First-principles data

Calculations on Nd$_3$LuN$_3$ (Pm$\bar{3}$m, no. 221) with a learned potential, Reuss's bound at 300 K, on a structure that the potential relaxed and DFT didn't yield a K$_R$ (300 K, MLIP) of 121.2 GPa.

Calculations on RbAu$_3$Te$_2$ (P$\bar{3}$m1, no. 164) with HSE yield a calculated minimum direct band gap of 2.69 eV.

Experimentally, SnAs (Fm-3m) has a Debye temperature of 235 K (calorimetric). With GGA-PBEsol, we obtain for rock salt SnAs (Fm$\bar{3}$m, no. 225) (remark: doubtful) a Debye temperature Θ$_D$ from the average sound velocity of 272.1 K.

Calculations on HfAu$_2$Al (Fm$\bar{3}$m, no. 225) with PET-OMAD-S (machine-learned potential) yield a lowest Γ-point phonon frequency excluding acoustic modes (imaginary reported as negative) of 80.11 cm-1.

Calculations on Li2HfCl6 (C2/m) with HSE yield a calculated VBM–CBM gap of 5.34 eV.

With SevenNet-0 (machine-learned potential), we obtain for NbCo$_2$Al (P4/mmm, no. 123) a lowest Γ-point phonon frequency excluding acoustic modes (imaginary reported as negative) of 84.67 cm-1.

With GGA-PBEsol, we obtain for BeSO$_4$ (I$\bar{4}$, no. 82) (+2% biaxial strain in the (001) plane, other dimensions held) an average nearest-neighbor distance ⟨d$_{NN}$⟩ of 1.506 Å, a shortest Be–X distance (X in the first shell) of 1.627 Å and a largest Be–ligand distance in the first coordination shell of 1.627 Å.

As measured, TiNbCN (alloy, Fm-3m) has a Poisson's ratio of 0.22 (sound velocity). With GGA-PBEsol, we obtain for TiNbCN (P4/mmm, no. 123) a stiffness matrix element C13 of 129.0 GPa, a stiffness matrix element C33 of 699.7 GPa, a stiffness matrix element C44 of 174.0 GPa, a ν$_{VRH}$ of 0.222, a v$_L$ (polycrystal) of 9.323 km s⁻¹ and a transverse wave speed c$_T$ in a polycrystalline solid of 5.575 km s⁻¹.